DFT results

## Ag1 Sn1 Y1 [P-62m, #189]
GGA-PBE results
volume: 24 Å³/atom

## elpasolite Cs2NaBiF6 [Fm-3m]
r²SCAN results
volume: 19 Å³/atom
experiment: volume = 19.40 Å³/atom (diffraction)

## AgAlS2 [Pmc21]
HSE results
volume: 21 Å³/atom
experiment: AgAlS2 (P3m1): volume = 18.14 Å³/atom (diffraction)

## Al3 Cu1 Pt1 [P3m1, #156]
GGA-PBEsol results
volume: 15 Å³/atom

## CdPdCl6 [C2]
r2SCAN+rVV10 results
volume: 25 Å³/atom

## Si1 Sn2 [I41/amd, #141]
PET-OMAD-S (machine-learned potential) results
volume: 23 Å³/atom

## Zr3Fe [C2/m]
r²SCAN results
volume: 20 Å³/atom
experiment: Zr3Fe (Cmcm): volume = 20.09 Å³/atom (diffraction)

## Cs6 Pt1 S2 [P-3m1, #164]
r2SCAN+rVV10 results
volume: 43 Å³/atom

## tetragonal Sr2FeOsO6
r²SCAN results
volume: 12 Å³/atom

## C2 W1 Zr1 [P-6m2, #187]
PW91 results
volume: 11 Å³/atom

## K2Sr8O9 [R-3m]
r²SCAN results
volume: 19 Å³/atom

## Cs14 Cu11 O13 [P1, #1]
r²SCAN results
volume: 27 Å³/atom